With r²SCAN, we obtain for Mg2CdO3 (space group Cc, no. 9) an E_above_hull of 126 meV atom⁻¹, an E_coh per atom of 4.44 eV atom⁻¹ and a mass per unit volume of 4.40 g/cm3.
Calculations on a MnCoB(1 0 2) slab (space group Pnma, no. 62) with r²SCAN yield a surface formation energy of 2.63 J m-2.
With r²SCAN, we obtain for Sr2LaPt (space group P4/nmm, no. 129) (remark: metallic, and in good metals electrons carry most of the heat) a Pugh's ratio B/G of 1.82, a speed of sound (longitudinal) of 2.91 km/s, a S-wave velocity VS of 1.64 km/s, a mean acoustic wave velocity of 1.82 km/s, a characteristic Debye temperature Θ of 157 K and a glass limit of κ_lat of 0.29 W m-1 K-1.
With DFT-LDA, we obtain for Cd2SnSTeSe (space group Cmcm) (on the lattice of Pb2SnSTeSe) a computed energy band gap of 0.00 eV.
Calculations on HgTeI (space group C2/m) with r2SCAN+rVV10 shifted to the HSE06 gap yield a computed absorption threshold measured from the band-gap energy of 0.34 eV, a photon energy hν at the 10 per micron onset of direct absorption of 2.28 eV, a direct optical absorption coefficient α at λ = 589 nm of 7.6 per μm and a theoretical maximum power conversion efficiency of a 0.5 μm thick solar cell from direct absorption of 22.1 %.
With non-SCC DFTB (tight binding), we obtain for stishovite (SiO2) ([100] axis strained uniaxially by -2%) a mean atomic volume of 7.4 Å^3/atom. In the lab, unstrained SiO2 (P42/mnm) shows a volume of 7.79 Å³/atom (diffraction).
Calculations on La3Rh7Au2 (space group R-3m, no. 166) with r²SCAN yield an E_f of -0.61 eV atom⁻¹.
Calculations on Hf3TiO8 (space group I-42m, no. 121) with HSE yield a computed minimum vertical gap between the valence and conduction bands of 5.33 eV.
Calculations on a double perovskite NaLa2OsO6(0 0 1) slab (terminated by a half layer of La, with O beneath, from the bulk band edges) with HSE yield a CBM depth below vacuum of 0.92 eV.
Calculations on La4GeS3 (space group R-3m, no. 166) with r2SCAN+rVV10 yield an unscreened Drude plasma energy of 3.02 eV, a smallest principal Drude plasma energy ħω_p of 2.38 eV, a lowest plasmon excitation energy of 11.75 eV, an absorptance averaged over the solar spectrum in the opaque limit of 57 %, a luminous transmittance T_lum for a 10 nm thin film of 55 % and a spectral extent of optical hyperbolicity of 0.07 eV.
With r²SCAN, we obtain for Hf2ZrTi3Al6 (space group C2/m, no. 12) an average bond length from Hf to its 12 closest atoms of 2.909 Å and an average bond length from Zr to its 12 closest atoms of 2.919 Å.
With r2SCAN + spin-orbit coupling, we obtain for Ca2Ag3F7 (space group Cmc21) a r2SCAN+SOC band gap of 1.79 eV.